Simulation summary

Q: What does r²SCAN, on the structure from r²SCAN, of the electrons alone give for Li$_3$BN$_2$ (C2/m)?
A: The refractive index from the r2SCAN meta-GGA is 1.904 and the birefringence calculated with r²SCAN is 0.302.

Task: estimate the PBEsol result for defect chalcopyrite Ga$_2$ZnS$_4$.
Answer: elastic modulus C$_{13}$ 37.20 GPa, elastic modulus C$_{33}$ 77.77 GPa, elastic modulus C$_{44}$ 42.60 GPa, Poisson's ratio from the Hill-averaged bulk and shear moduli 0.239, aggregate compressional wave velocity V$_P$ 4.792 km s⁻¹ and polycrystalline shear wave velocity 2.806 km s⁻¹

Task: estimate the HSE06@PBE result for zinc-blende ZnS (+2% uniaxial strain along [110], other dimensions held).
Answer: calculated direct gap E$_g$,dir 3.263 eV
In the lab, unstrained ZnS (zincblende, F-43m) shows a band gap of 3.54 eV (300 K, direct).

Q: What does r2SCAN give for Ta$_3$Ca$_2$Na$_2$O$_{10}$ (I4/mmm)?
A: The calculated band-gap energy is 0.00 eV.

Task: estimate the r2SCAN result for HgCa$_2$Sr$_2$ (I4/mmm).
Answer: crystal density 3.71 g/cm³, energy above the convex hull of competing phases 31 meV per atom, atomisation energy per atom 1.88 eV per atom and Fermi-level density of states 1.15 per eV per atom

Task: estimate the the Wannier-Mott model (on r²SCAN's masses and permittivity) result for HgI (R3m).
Answer: Wannier-Mott exciton radius 32.0 Å and Wannier-Mott exciton binding energy 0.035 eV

Q: What does r²SCAN+rVV10 give for hexagonal GaInO$_3$ (P6$_3$/mmc)?
A: The atomic volume is 11.4 A^3/atom.
Experiment gives it a volume of 11.42 Å³/atom (diffraction).

Task: estimate the r2SCAN result for CaBr$_2$ (Pnma).
Answer: crystal density 3.88 g/cm³ and atomisation energy per atom 3.81 eV per atom
As measured, CaBr2 (C35, Pnnm) has a density of 3.354 g/cm³. As measured, CaBr2 (Pnnm) has a cohesive energy of 257.3 kcal/mol.

Q: What does PET-OMAD-S (machine-learned potential) give for PbSc$_3$S$_4$ (Pm$\bar{3}$m)?
A: The shear modulus (VRH average) is 37.87 GPa, the Young's modulus (Voigt–Reuss–Hill average) is 99.47 GPa, the Γ-point frequency of the computational cell's topmost phonon branch is 290.0 1/cm, the Poisson's ratio from the Hill-averaged bulk and shear moduli is 0.313, the aggregate compressional wave velocity V$_P$ is 5.256 km s⁻¹ and the polycrystalline shear wave velocity is 2.741 km s⁻¹.

Task: estimate the PW91 result for Pd$_3$Ru (Pm$\bar{3}$m).
Answer: average DOS within approximately ±0.4 eV of the Fermi level 1.503 states/eV per atom

Task: estimate the r2SCAN result for BiCl$_3$ (Cmcm).
Answer: crystal density 4.96 g/cm³, energy above the convex hull of competing phases 10 meV per atom and atomisation energy per atom 2.68 eV per atom
Experimentally, BiCl3 (Pna21) has a cohesive energy of 951.2 kJ/mol (298 K, enthalpy of atomisation at 298.15 K). Experimentally, BiCl3 (phase not stated) has a density of 4.7 g/cm³ (298 K).

Q: What does PBE give for D022 Al$_3$Ti (I4/mmm) (at 3 GPa)?
A: The average DOS within approximately ±0.2 eV of the Fermi level is 0.425 states/eV per atom and the average band velocity magnitude at E$_F$ is 4.705 10⁵ m/s.

Task: estimate the r2SCAN result for Ga2GeTe (I-42d).
Answer: E$_f$ -0.24 eV per atom

Task: estimate the r²SCAN+rVV10 result for CsH (Pm$\bar{3}$m).
Answer: dimensionless Fröhlich parameter α (electrons) 1.80, large electron polaron binding energy 163.3 meV, dimensionless Fröhlich parameter α (holes) 1.82, binding energy of the large hole polaron 165.1 meV, static relative permittivity ε$_s$ entering the polaron model 11.4 and average LO phonon energy 89 meV

Task: estimate the HSE06 result for Be$_2$KH$_5$ (P6mm).
Answer: calculated band-gap energy 4.56 eV

Q: What does PW91 give for the (100) surface of Cd2Al5 (I4/mmm) (4.4 Å film) (remark: doubtful)?
A: The average DOS within approximately ±0.2 eV of the Fermi level is 0.468 states/eV per atom.